First-principles data

| compound | symmetry | system | theory | mean atomic volume [Å³ per atom] | lab value |
|---|---|---|---|---|---|
| Zr3RhIrAuZn3 | P-6 | - | r2SCAN | 17.2 | - |
| MnS6F2 | C2/m | ↑↓↑↓ spin stacking of (010) planes | rev-vdW-DF2 | 18.5 | - |
| SnGe5 | Cm | at 1 GPa | r2SCAN | 24.4 | - |
| Cu2ZrAs2 | P-3m1 | - | PET-OMAD-S (machine-learned potential) | 16.7 | - |
| BaCu4P2 | C2/m | - | LDA | 16.2 | - |
| CaMg3O4 | Cmmm | - | LDA | 10.1 | - |
| Ca2Au3Ga4Bi | P-4m2 | - | r2SCAN | 21.8 | - |
| Pb2PoTe | I4_1/amd | - | r2SCAN+rVV10 | 35.2 | - |
| YRh4Bi | F-43m | - | r2SCAN | 17.6 | - |
| TiPt2S2Se4 | P3m1 | ε_biax = -1% in the (0001) plane | rVV10 | 21.3 | - |
| Sc6Co5Ru | Immm | - | r2SCAN | 15.6 | - |
| Hf3Ge2 | P4/mbm | - | HSE06 | 18.8 | - |
| Ga3O3(PO4) | R3m | - | r2SCAN | 11.1 | volume = 10.98 Å³/atom (293 K, diffraction) |
| cubic strontium stannate | Pm-3m | - | r2SCAN | 13.4 | SrSnO3 (Pnma): volume = 13.13 Å³/atom (diffraction) |
| FrCr5S8 | C2/m | - | r2SCAN | 19.5 | - |
| Nd3TiSb5 | P63/mcm | - | r2SCAN | 26.9 | volume = 26.08 Å³/atom (295 K, diffraction) |
| Fe4Co4Al5Si3 | P-43m | - | r2SCAN | 10.8 | - |
| MoZr2N | C2/m | - | PET-OMat-S (machine-learned potential) | 16.7 | - |
| HfTi2PdN | P4/mmm | - | r2SCAN | 14.7 | - |
| aluminum tetraoxycarbide | Cmc2_1 | -1% axial strain in the [100] direction | HSE06 | 12.4 | unstrained Al4CO4 (Cmc21): volume = 12.46 Å³/atom (diffraction) |
| Sc5Rh6Au | Immm | - | r2SCAN | 16.2 | - |
| SnTi2Se6 | C2/m | - | rVV10 | 24.9 | - |
| PdPt2AsTe | P2_1/m | - | r2SCAN | 19.3 | - |
| Y2GaSi2 | C2/m | - | AM05 | 19.8 | - |
| MnFeF5 | Cmme | - | r2SCAN+U | 13.5 | - |
| C15 ZrV2 | - | - | RPBE | 17.0 | volume = 17.23 Å³/atom (diffraction) |
| RhMn3Te8 | R-3m | - | rVV10 | 27.1 | - |
| MgGa2Al2 | C2/c | - | r2SCAN | 17.8 | - |
| Co2AlSi | Fm-3m | ε_biax = +0.8% in the (110) plane | HSE06 | 10.9 | - |
| PbH3BrClF | Pnma | - | rVV10 | 20.2 | - |
| Cs2MnSnO4 | I-4 | - | r2SCAN+U | 20.4 | - |
| Sr2LaWO6 | P-1 | - | r2SCAN+U | 15.0 | - |